Calculations on Sc2MgHfRh4 (R-3m) with r2SCAN yield a distance to the convex hull of 8 meV atom⁻¹, an atomisation energy per atom of 5.72 eV atom⁻¹, a DOS(EF) of 0.23 per eV per atom, a Sommerfeld constant without mass enhancement of 4.40 mJ/(mol K²), a density ρ of 8.99 g/cm3 and a spin-orbit-corrected formation energy per atom of -0.982 eV atom⁻¹.

With r2SCAN, we obtain for PtRuCoV (Pmmm) a distance to the convex hull of 33 meV atom⁻¹, an atomisation energy per atom of 5.65 eV atom⁻¹, a DOS(EF) of 0.62 per eV per atom, a Sommerfeld constant without mass enhancement of 5.84 mJ/(mol K²), a density ρ of 12.65 g/cm3 and a spin-orbit-corrected formation energy per atom of -0.305 eV atom⁻¹.

Calculations on AsSeS (P21/c) with r2SCAN+D4, harmonic yield an upper-to-lower edge frequency ratio of the lowest phonon band gap (r2SCAN, 1 if no gap) of 1.21, a zero-point energy (r2SCAN) of 32.2 meV atom⁻¹ and a S_vib(298 K, r2SCAN) of 108.6 J/(mol K).

With r2SCAN, we obtain for Pd8Sn2S (Immm) a distance to the convex hull of 59 meV atom⁻¹, an atomisation energy per atom of 4.24 eV atom⁻¹, a DOS(EF) of 0.31 per eV per atom, a Sommerfeld constant without mass enhancement of 8.0 mJ/(mol K²), a density ρ of 10.53 g/cm3 and a spin-orbit-corrected formation energy per atom of -0.391 eV atom⁻¹.

With r2SCAN+U, we obtain for PtNiCuO4 (Imma) a distance to the convex hull of 26 meV atom⁻¹, a DOS(EF) of 0.42 per eV per atom, a Sommerfeld constant without mass enhancement of 6.86 mJ/(mol K²), a density ρ of 8.32 g/cm3 and a spin-orbit-corrected formation energy per atom of -0.890 eV atom⁻¹.

With r2SCAN, we obtain for Sb3O4Cl (P2/c) a constant-volume heat capacity (Cv, 50 K) of 49.6 J/(mol K), a constant-volume heat capacity (Cv, 100 K) of 96.8 J/(mol K), a constant-volume heat capacity (Cv, 200 K) of 144.8 J/(mol K), a constant-volume heat capacity (Cv, 298 K) of 167.2 J/(mol K), a constant-volume heat capacity (Cv, 600 K) of 189.6 J/(mol K) and a constant-volume heat capacity (Cv, 1000 K) of 196.0 J/(mol K).

Calculations on GaZn2Sc (P4/mmm) with r2SCAN yield a distance to the convex hull of 73 meV atom⁻¹, an atomisation energy per atom of 2.85 eV atom⁻¹, a DOS(EF) of 0.52 per eV per atom, a Sommerfeld constant without mass enhancement of 4.92 mJ/(mol K²) and a density ρ of 6.20 g/cm3.

With PBEsol+DMFT, we obtain for PdRh2Co4Cr (P-4m2) a Sommerfeld coefficient γ of 55.560 mJ/(mol K²).

With r2SCAN, we obtain for Al4Y2Sr6O15 (C2) a constant-volume heat capacity (Cv, 50 K) of 111 J/(mol K), a constant-volume heat capacity (Cv, 100 K) of 259 J/(mol K), a constant-volume heat capacity (Cv, 200 K) of 435 J/(mol K), a constant-volume heat capacity (Cv, 298 K) of 524 J/(mol K), a constant-volume heat capacity (Cv, 600 K) of 624 J/(mol K) and a constant-volume heat capacity (Cv, 1000 K) of 653 J/(mol K).

With r2SCAN, we obtain for TaVB3 (Cmcm) a distance to the convex hull of 19 meV atom⁻¹, an atomisation energy per atom of 7.05 eV atom⁻¹, a DOS(EF) of 0.35 per eV per atom, a Sommerfeld constant without mass enhancement of 4.15 mJ/(mol K²), a density ρ of 9.64 g/cm3 and a spin-orbit-corrected formation energy per atom of -0.806 eV atom⁻¹.

Calculations on PtSn2 with Pd substituted for 1 of the 7 Pt atoms and Al for 3 of the 14 Sn atoms with r2SCAN yield a volume change on formation from the elements of -2.17 %, a heat of formation of -0.595 eV/atom and an energy relative to competing phases of 0.023 eV/atom.

With r2SCAN, we obtain for GaAu3Ca2 (Fmmm) a distance to the convex hull of 26 meV atom⁻¹, an atomisation energy per atom of 3.62 eV atom⁻¹, a DOS(EF) of 0.46 per eV per atom, a Sommerfeld constant without mass enhancement of 6.54 mJ/(mol K²), a density ρ of 9.27 g/cm3 and a spin-orbit-corrected formation energy per atom of -0.754 eV atom⁻¹.

With r2SCAN, we obtain for La4CoInBi (Cmcm) a distance to the convex hull of 44 meV atom⁻¹, an atomisation energy per atom of 4.16 eV atom⁻¹, a DOS(EF) of 0.65 per eV per atom, a Sommerfeld constant without mass enhancement of 10.71 mJ/(mol K²), a density ρ of 6.92 g/cm3 and a spin-orbit-corrected formation energy per atom of -0.566 eV atom⁻¹.

Calculations on AgSe (C2/c) with r2SCAN yield a distance to the convex hull of 26 meV atom⁻¹, an atomisation energy per atom of 2.78 eV atom⁻¹, a DOS(EF) of 0.35 per eV per atom, a Sommerfeld constant without mass enhancement of 1.64 mJ/(mol K²) and a density ρ of 6.88 g/cm3.

With r2SCAN+rVV10, we obtain for Bi2ZnCaBa (Cmc21) a phonon contribution to the entropy (T = 50 K) of 45.5 J/(mol K), a phonon contribution to the entropy (T = 100 K) of 106.5 J/(mol K), a phonon contribution to the entropy (T = 200 K) of 184.0 J/(mol K), a phonon contribution to the entropy (T = 298 K) of 232.5 J/(mol K), a phonon contribution to the entropy (T = 600 K) of 318.5 J/(mol K) and a phonon contribution to the entropy (T = 1000 K) of 382.0 J/(mol K).

Calculations on OsTaTe4 (Pmn21) with r2SCAN+rVV10 yield a distance to the convex hull of 7 meV atom⁻¹, an atomisation energy per atom of 4.78 eV atom⁻¹, a DOS(EF) of 0.36 per eV per atom, a Sommerfeld constant without mass enhancement of 5.04 mJ/(mol K²), a density ρ of 9.34 g/cm3 and a spin-orbit-corrected formation energy per atom of -0.278 eV atom⁻¹.

With r2SCAN, we obtain for Ga7Cu2Ca3 (R-3m) a distance to the convex hull of 65 meV atom⁻¹, an atomisation energy per atom of 3.24 eV atom⁻¹, a DOS(EF) of 0.33 per eV per atom, a Sommerfeld constant without mass enhancement of 9.4 mJ/(mol K²) and a density ρ of 5.52 g/cm3.

With r2SCAN, we obtain for Mo2Ta2C3 (C2/m) a phonon contribution to the entropy (T = 50 K) of 9.1 J/(mol K), a phonon contribution to the entropy (T = 100 K) of 40.6 J/(mol K), a phonon contribution to the entropy (T = 200 K) of 99.4 J/(mol K), a phonon contribution to the entropy (T = 298 K) of 146.3 J/(mol K), a phonon contribution to the entropy (T = 600 K) of 249.9 J/(mol K) and a phonon contribution to the entropy (T = 1000 K) of 333.9 J/(mol K).

With r2SCAN+DMFT at 600 K with a fixed double counting, we obtain for CuCo2Ge2 (Pmma) a percentage of magnetic-ion-derived states at the poorer edge of the DMFT gap Eg, reported as 0 if Eg is zero or set by a wide band of 0.00 % and an electronic heat capacity coefficient by DMFT of 10.65 mJ/(mol K²).

With r2SCAN, we obtain for ZnPtNiTa (F-43m) a distance to the convex hull of 88 meV atom⁻¹, an atomisation energy per atom of 5.35 eV atom⁻¹, a DOS(EF) of 0.74 per eV per atom, a Sommerfeld constant without mass enhancement of 7.00 mJ/(mol K²), a density ρ of 14.44 g/cm3 and a spin-orbit-corrected formation energy per atom of -0.407 eV atom⁻¹.

Calculations on filled Re3B-type V3PN with r2SCAN yield a phonon contribution to the entropy (T = 50 K) of 3.5 J/(mol K), a phonon contribution to the entropy (T = 100 K) of 20.0 J/(mol K), a phonon contribution to the entropy (T = 200 K) of 62.5 J/(mol K), a phonon contribution to the entropy (T = 298 K) of 99.0 J/(mol K), a phonon contribution to the entropy (T = 600 K) of 176.5 J/(mol K) and a phonon contribution to the entropy (T = 1000 K) of 237.5 J/(mol K).

With r2SCAN, we obtain for Zn8NiCo2 (Immm) a distance to the convex hull of 101 meV atom⁻¹, an atomisation energy per atom of 2.38 eV atom⁻¹, a DOS(EF) of 0.26 per eV per atom, a Sommerfeld constant without mass enhancement of 6.7 mJ/(mol K²) and a density ρ of 8.05 g/cm3.

With PBEsol+DMFT, we obtain for Co2AlIn (P-3m1) (on the lattice of Rh2AlIn) a Sommerfeld coefficient γ of 17.296 mJ/(mol K²).

In the lab, Pt3Ge2 (phase not stated) shows a melting point of 820 °C (incongruent, peritectic). With PET-MAD, by thermodynamic integration, we obtain for Pt3Ge2 (Cmcm) a Tm (universal MLIP) of 1028 K, a ΔH_fus (uMLIP) of 69.0 kJ/mol and a ΔV/V on melting (uMLIP) of 4.2 %.

Calculations on Ba3In5 (Cmcm) with r2SCAN yield a distance to the convex hull of 3 meV atom⁻¹, an atomisation energy per atom of 2.90 eV atom⁻¹, a DOS(EF) of 0.38 per eV per atom, a Sommerfeld constant without mass enhancement of 7.12 mJ/(mol K²) and a density ρ of 5.88 g/cm3.

Calculations on La8Co3Pt (P1) with r2SCAN yield a distance to the convex hull of 88 meV atom⁻¹, an atomisation energy per atom of 4.46 eV atom⁻¹, a DOS(EF) of 0.74 per eV per atom, a Sommerfeld constant without mass enhancement of 20.9 mJ/(mol K²), a density ρ of 7.20 g/cm3 and a spin-orbit-corrected formation energy per atom of -0.186 eV atom⁻¹.

Measurements on CdCO3 (G0_2 (calcite type), R-3c) at ambient pressure find a heat capacity of 82.39 J/(mol K) (298.15 K). Measurements on CdCO3 (R-3c) at ambient pressure find a standard entropy of 105 J/(mol K) (298 K). Measurements on CdCO3 (otavite, R-3c) at ambient pressure find a linear thermal expansion coefficient of -5.6 10⁻⁶/K (along a, 293 to 593 K). With r2SCAN, we obtain for calcite-type cadmium carbonate (CdCO3) (at p = 4.5 GPa) a min. optical phonon freq. at Γ (imag. as negative) of 68.55 cm⁻¹, an isotropically averaged linear thermal expansion coefficient (TEC) at room temperature of 5.245 10⁻⁶/K, a Gruneisen gamma at room temperature of 0.779, a Cp at room temperature of 79.60 J/(mol K) and a S_298.15 of 93.65 J/(mol K).

Experimentally, Al2Mo3C (P4132) has a band gap of 0 eV (β-Mn type, a metal, no gap) and a Sommerfeld coefficient of 18.66 mJ/(mol K²) (above 5.5 K, by relaxation calorimetry, on a polycrystal). With r2SCAN+DMFT at 600 K with a fixed double counting, paramagnetic, we obtain for β-Mn-type Al2Mo3C an energy gap from paramagnetic DMFT of 0.0 eV, a mass renormalisation factor within DMFT of 1.10, a linear specific-heat coefficient γ (DMFT, per f.u.) of 7.4 mJ/(mol K²), a largest DMFT instantaneous local moment m_inst along the spin quantisation axis of 1.74 μ_B and a largest dynamically screened local magnetic moment along a single axis in the paramagnetic phase (DMFT) of 0.10 μ_B.

In experiments on IrNiSr3O6 (R-3c), the heat capacity is 254 J/(mol K) (rhombohedral K4CdCl6-type spin chain, powder, 300 K, PPMS calorimetry). With r2SCAN+U, we obtain for IrNiSr3O6 (R-3c) a constant-volume heat capacity (Cv, 50 K) of 46 J/(mol K), a constant-volume heat capacity (Cv, 100 K) of 117 J/(mol K), a constant-volume heat capacity (Cv, 200 K) of 195 J/(mol K), a constant-volume heat capacity (Cv, 298 K) of 230 J/(mol K), a constant-volume heat capacity (Cv, 600 K) of 262 J/(mol K) and a constant-volume heat capacity (Cv, 1000 K) of 270 J/(mol K).

Calculations on RhVSb (F-43m) (at p = 2.5 GPa) with PBEsol+DMFT yield a Sommerfeld coefficient γ of 26.868 mJ/(mol K²).

With r2SCAN, we obtain for NiScC2 (P4/nmm) a distance to the convex hull of 19 meV atom⁻¹, an atomisation energy per atom of 6.35 eV atom⁻¹, a DOS(EF) of 0.42 per eV per atom, a Sommerfeld constant without mass enhancement of 3.92 mJ/(mol K²) and a density ρ of 5.22 g/cm3.

With r2SCAN, we obtain for Cu2Mg2Ca3As4 (P-3m1) a constant-volume heat capacity (Cv, 50 K) of 74 J/(mol K), a constant-volume heat capacity (Cv, 100 K) of 172 J/(mol K), a constant-volume heat capacity (Cv, 200 K) of 239 J/(mol K), a constant-volume heat capacity (Cv, 298 K) of 257 J/(mol K), a constant-volume heat capacity (Cv, 600 K) of 270 J/(mol K) and a constant-volume heat capacity (Cv, 1000 K) of 273 J/(mol K).